DFT results

LiGd3SiS7 (P6_3) / r2SCAN shifted to the HSE06 gap / long-wavelength refractive index: 2.53 / ε_∞: 6.38 / index of refraction at 589 nm: 2.67 / long-wavelength birefringence: 0.005 / refractive-index anisotropy at 589 nm: 0.008 / ν_d: 13
Mg3Ni3PtO8 (R-3m) / r2SCAN+U shifted to the HSE06 gap / long-wavelength refractive index: 2.01 / ε_∞: 4.04 / index of refraction at 589 nm: 2.05 / long-wavelength birefringence: 0.018 / refractive-index anisotropy at 589 nm: 0.018 / ν_d: 33
RbNaSO4 (P31c) / r2SCAN shifted to the HSE06 gap / long-wavelength refractive index: 1.48 / ε_∞: 2.19 / index of refraction at 589 nm: 1.49 / long-wavelength birefringence: 0.001 / refractive-index anisotropy at 589 nm: 0.001 / ν_d: 81
rhombohedral CsPbF3 / r2SCAN shifted to the HSE06 gap / long-wavelength refractive index: 1.69 / ε_∞: 2.84 / index of refraction at 589 nm: 1.72 / long-wavelength birefringence: 0.003 / refractive-index anisotropy at 589 nm: 0.003 / ν_d: 31; vs lab value: CsPbF3 (Pm-3m): refractive index 1.599 (powder, at 589 nm, grain immersion)